First-principles data

| Compound | Space group | Case | Method | Computed electronic band gap [eV] | expt. |
|---|---|---|---|---|---|
| Ru₄RhAl₅ | P4/m | - | HSE06 | 0.0 | - |
| NpAsTe | P4/nmm | under uniaxial strain of +1% in the [001] direction | HSE06 | 0.0 | - |
| Ti₂ZnN MAX phase | - | - | PBEsol+DMFT | 0.0 | - |
| Cd₂Hg₂SSe₂Te | C2 | - | N12 | 0.0 | - |
| C₁₆H₁₄N₂O₃S₂ | P-1 | - | r2SCAN+rVV10 | 2.8 | - |
| ZnSiO3 | R3c | - | HISS | 7.3 | - |
| La2Pd4Au2Ge | I4/mmm | - | HSE06 | 0.0 | - |
| BiZnAlSe₄ | P4/nnc | - | HSE06 | 1.0 | - |
| Na2AgNpS4 | P2/m | - | HSE06 | 0.1 | - |
| inverse spinel magnesium thioindate | Imma | - | BEEF-vdW | 0.9 | - |
| C40 chromium disilicide | - | (0001) biaxial strain, ε = -1% | BLYP | 0.4 | unstrained CrSi2 (hexagonal C40, P6222): band gap = 0.4 eV (quoted from earlier experiments) |
| CaZrSb | I4/mmm | - | r2SCAN | 0.0 | - |
| ScBiO₃ | Cc | (001) biaxial strain, ε = -3% | PBE0 | 4.7 | - |
| RbCO | Fmmm | - | vdW-DF-C09 | 2.1 | - |
| PdSeI₂ | P-1 | (010)-oriented surface, film thickness 12.7 Å | HSE06 | 0.3 | - |
| scheelite-type yttrium vanadate | I4₁/a | - | HSE06 | 4.4 | YVO4 (I41/amd): band gap = 3.8 eV |
| magnesium carbodiimide | I-42d | - | DD-RSH-CAM | 7.4 | - |
| MgHg₃TeSe₃ | Cm | - | r2SCANh | 0.7 | - |
| CaFeTi(PO4)3 | R3c | - | r2SCAN+U | 2.9 | - |
| La₂Ni₂Sn | P4/mbm | - | r2SCAN | 0.0 | - |
| GeSb₂S₇ | P-1 | - | r2SCAN+rVV10 | 1.4 | - |
| Li2FeO3 | C2/m | - | HSE06 | 2.3 | - |
| ruthenium(VI) oxide | P6₃22 | - | r2SCAN | 0.0 | - |
| monoclinic AlNbO4 | C2/m | - | DD-RSH-CAM with spin-orbit coupling | 6.8 | - |